NaUTiS₄ in Imma by r²SCAN => energy above hull 64 meV/atom, cohesive energy 4.95 eV/atom, states at Fermi level 0.46 per eV per atom, unenhanced Sommerfeld coefficient 7.63 mJ/(mol K²), density 4.42 g/cm³, formation energy with spin-orbit coupling -1.655 eV/atom
amorphous Si–C–N (42 at.% Si, 42 at.% C and 16 at.% N, 2.716 g/cm3) by r2SCAN+rVV10 (remark: a learned potential made the glass) => vibrational entropy at 300 K 1.23 k_B per atom, zero-point energy 107 meV/atom
nickel antimonide sulfide (NiSbS) in P2₁/c by r²SCAN => energy above hull 20 meV/atom, cohesive energy 3.71 eV/atom, states at Fermi level 0.41 per eV per atom, unenhanced Sommerfeld coefficient 2.88 mJ/(mol K²), density 6.51 g/cm³, formation energy with spin-orbit coupling -0.329 eV/atom [lab value: NiSbS (ullmannite, P213): density 6.65 g/cm³ (specific gravity of mineral)]
MgTiZn in P4/nmm by PBEsol+DMFT => electronic heat capacity coefficient γ 5.487 mJ/(mol K²)
BaPdSn₂ in Cmcm by r²SCAN => energy above hull 0.0 meV/atom, cohesive energy 3.91 eV/atom, states at Fermi level 0.51 per eV per atom, unenhanced Sommerfeld coefficient 4.84 mJ/(mol K²), density 7.11 g/cm³, formation energy with spin-orbit coupling -0.749 eV/atom
amorphous Sn₀.₇₃Zr₀.₂₇O₂ by r2SCAN+rVV10 (remark: a learned potential made the glass) => vibrational entropy at 300 K 2.32 k_B per atom, zero-point energy 68.8 meV/atom
YFeGa in P4/nmm, biaxially strained by -2% in the (110) plane by PBEsol+DMFT => electronic heat capacity coefficient γ 5.001 mJ/(mol K²)
Sr₃PdCu in P2₁/m by r²SCAN => energy above hull 57 meV/atom, cohesive energy 2.93 eV/atom, states at Fermi level 0.59 per eV per atom, unenhanced Sommerfeld coefficient 6.95 mJ/(mol K²), density 4.31 g/cm³
Hf₃Nb₃Pt₂ in Pmm2 by PBEsol+DMFT => electronic heat capacity coefficient γ 13.368 mJ/(mol K²)
LaNiGe₃ in Cmmm by r²SCAN => energy above hull 19 meV/atom, cohesive energy 4.67 eV/atom, states at Fermi level 0.29 per eV per atom, unenhanced Sommerfeld coefficient 3.45 mJ/(mol K²), density 7.12 g/cm³
ZrMnPt₂ in I4/mmm by r²SCAN => energy above hull 74 meV/atom, cohesive energy 5.98 eV/atom, states at Fermi level 0.26 per eV per atom, unenhanced Sommerfeld coefficient 2.44 mJ/(mol K²), density 13.48 g/cm³, formation energy with spin-orbit coupling -0.891 eV/atom
MoPdCoNiGe₂ in P4mm, 1:1 superlattice by PBEsol+DMFT => electronic heat capacity coefficient γ 13.866 mJ/(mol K²)
TaMoN₂ in P6̄m2 by PBEsol+DMFT => electronic heat capacity coefficient γ 5.276 mJ/(mol K²)
BaRhAl2 in Pnma by r²SCAN => energy above hull 133 meV/atom, cohesive energy 4.25 eV/atom, states at Fermi level 0.65 per eV per atom, unenhanced Sommerfeld coefficient 6.12 mJ/(mol K²), density 5.37 g/cm³
KRbCo4Se4 in Cmmm by PBEsol+DMFT => electronic heat capacity coefficient γ 79.01 mJ/(mol K²)
SrCaMnGaO₅ in C2 by r2SCAN+U => vibrational entropy (50 K) 9.9 J/(mol K), vibrational entropy (100 K) 45.0 J/(mol K), vibrational entropy (200 K) 123.3 J/(mol K), vibrational entropy (298 K) 189.0 J/(mol K), vibrational entropy (600 K) 326.7 J/(mol K), vibrational entropy (1000 K) 436.5 J/(mol K)
CaNb₂Ir₂ in I4/mmm by PBEsol+DMFT => electronic heat capacity coefficient γ 7.515 mJ/(mol K²)
LiCa2Rh3 in R-3m by r²SCAN => energy above hull 0.0 meV/atom, cohesive energy 4.05 eV/atom, states at Fermi level 0.61 per eV per atom, unenhanced Sommerfeld coefficient 8.58 mJ/(mol K²), density 6.13 g/cm³
PtPd₂Se₆ in C2/m by PBEsol+DMFT => electronic heat capacity coefficient γ 7.362 mJ/(mol K²)
RuPt2 in I4/mmm, (001) surface, 5.8 Å film by PBEsol+DMFT => electronic heat capacity coefficient γ 11.025 mJ/(mol K²)
KAmSe4 in P4/nbm by r2SCAN+rVV10 => energy above hull 0.0 meV/atom, cohesive energy 3.60 eV/atom, states at Fermi level 0.32 per eV per atom, unenhanced Sommerfeld coefficient 4.62 mJ/(mol K²), density 6.10 g/cm³, formation energy with spin-orbit coupling -1.222 eV/atom
Ti3RuCu4 in P4/mmm by PBEsol+DMFT => electronic heat capacity coefficient γ 14.992 mJ/(mol K²)
Y₃Ni₄B₄C₃ in I4/mmm by r²SCAN => vibrational entropy (50 K) 10 J/(mol K), vibrational entropy (100 K) 56 J/(mol K), vibrational entropy (200 K) 168 J/(mol K), vibrational entropy (298 K) 265 J/(mol K), vibrational entropy (600 K) 472 J/(mol K), vibrational entropy (1000 K) 641 J/(mol K)
nickelous oxide (NiO) in Fm3̄m by harmonic phonons in HSE06 (as a correction to r2SCAN's, with PBEsol+U's Born charges) => vibrational entropy at 298 K by HSE06 37.0 J/(mol K), harmonic heat capacity at 298 K by HSE06 40.2 J/(mol K), ratio of the lowest phonon gap's upper edge to its lower (1 if there is no gap) by HSE06 1, highest phonon at Γ without the LO shift by HSE06 388 cm⁻¹, most imaginary phonon (negative, or 0 if there is none) by HSE06 0 cm⁻¹, lowest optical phonon at Γ (negative if imaginary) by HSE06 369 cm⁻¹ [lab value: standard entropy 9.24 cal/(mol K) (298.1 K, low-temperature calorimetry), heat capacity 44.31 J/(mol K) (298 K), highest zone-centre phonon 399 cm⁻¹ (at room temperature, by infrared reflectivity, on a single crystal)]
Ru₂AlP in P4/mmm by PBEsol+DMFT => electronic heat capacity coefficient γ 1.604 mJ/(mol K²)
TiTaCu in P4/nmm by r²SCAN => energy above hull 37 meV/atom, cohesive energy 5.57 eV/atom, states at Fermi level 0.89 per eV per atom, unenhanced Sommerfeld coefficient 6.30 mJ/(mol K²), density 10.46 g/cm³, formation energy with spin-orbit coupling -0.065 eV/atom
LaBi₃ in I4/mmm by r2SCAN+rVV10 => energy above hull 56 meV/atom, cohesive energy 3.58 eV/atom, states at Fermi level 0.64 per eV per atom, unenhanced Sommerfeld coefficient 6.04 mJ/(mol K²), density 10.22 g/cm³, formation energy with spin-orbit coupling -0.614 eV/atom
Pt2Ni3 in I4/mmm, (101) surface, 5.3 Å film by PBEsol+DMFT => electronic heat capacity coefficient γ 93.65 mJ/(mol K²)
Ga₈SbAs₇ in F4̄3m by r2SCAN+rVV10, quasi-harmonic to first order, at constant pressure, with the electrons' part, if any => heat capacity at constant pressure at 300 K by r2SCAN 374 J/(mol K)
TiNbVSn in Pmmm, double counting: fixed, bands: pbesol, kelvin: 600 by PBEsol+DMFT at 600 K with a fixed double counting => magnetic ions' share of the states at the poorer edge of the gap by DMFT, taken as 0 if there is no gap or a wide band sets it 0.00 %, electronic heat capacity coefficient by DMFT 30.4 mJ/(mol K²)
Sn₅Sb₄As in I4/mmm by r2SCAN+rVV10 => energy above hull 23 meV/atom, cohesive energy 3.16 eV/atom, states at Fermi level 0.35 per eV per atom, unenhanced Sommerfeld coefficient 8.3 mJ/(mol K²), density 6.98 g/cm³, formation energy with spin-orbit coupling -0.004 eV/atom
YZn₃Ga in I4mm by r2SCAN, harmonic => vibrational entropy at 298 K by r2SCAN 185.0 J/(mol K), highest phonon at Γ without the LO shift by r2SCAN 245 cm⁻¹, most imaginary phonon (negative, or 0 if there is none) by r2SCAN 0 cm⁻¹, lowest optical phonon at Γ (negative if imaginary) by r2SCAN 74 cm⁻¹, mean phonon frequency by r2SCAN 143 cm⁻¹, zero-point energy by r2SCAN 26.6 meV per atom